1. L12 Pd3Ti (Pm-3m), on the lattice of TiZn3: PBEsol average electron speed at the Fermi level 2.561 10⁵ m/s
2. L12 LaPd3: PBE average electron speed at the Fermi level 7.220 10⁵ m/s
3. α′-Ag3In (Pm-3m), -1.5% biaxial strain in the (001) plane, other dimensions held: PBEsol+D3(BJ) average electron speed at the Fermi level 12.76 10⁵ m/s, avg. in-plane stress (+ = tension) -4.155 GPa
4. cubic rhenium(VI) oxide: SCAN average electron speed at the Fermi level 8.892 10⁵ m/s, orientationally averaged unscreened plasma frequency 5.865 eV, direction-averaged ρλ 13.00 10⁻¹⁶ Ω m² [measured: plasma energy = 5.5 eV]
5. cubic Al2Sn (Fm-3m), on the lattice of Mg2Sn: r²SCAN+D3(BJ)-ATM average electron speed at the Fermi level 8.055 10⁵ m/s
6. D022 VAl3 (I4/mmm): PBE average electron speed at the Fermi level 2.159 10⁵ m/s
7. cubic In2Zn (Fm-3m), on the lattice of AuIn2: r²SCAN (remark: doubtful) average electron speed at the Fermi level 13.87 10⁵ m/s
8. trigonal NbRe2 (P-3m1): PBEsol (remark: doubtful) average electron speed at the Fermi level 6.200 10⁵ m/s
9. WMo3 (P4/mmm): revPBE average electron speed at the Fermi level 4.877 10⁵ m/s
10. NiTe (P63/mmc), on the lattice of PdTe: PBEsol average electron speed at the Fermi level 4.415 10⁵ m/s, largest single-site spin moment (m_max) 0.000 Bohr magnetons, orientationally averaged unscreened plasma frequency 5.433 eV, intraband plasma frequency ωp (E ∥ c) 6.206 eV, direction-averaged ρλ 8.906 10⁻¹⁶ Ω m², bulk resistivity × MFP, basal plane 10.86 10⁻¹⁶ Ω m²
11. fcc elemental silver, +1.5% shear strain between [110] and [001]: PBEsol average electron speed at the Fermi level 14.12 10⁵ m/s, orientationally averaged unscreened plasma frequency 9.203 eV, direction-averaged ρλ 8.351 10⁻¹⁶ Ω m², stress in shear 0.407 GPa [measured: unstrained Ag (Fm-3m): plasma energy = 9 eV (approximate, Drude plasma energy)]
12. L12 trinickel silicide, at 3 GPa: AM05 average electron speed at the Fermi level 1.676 10⁵ m/s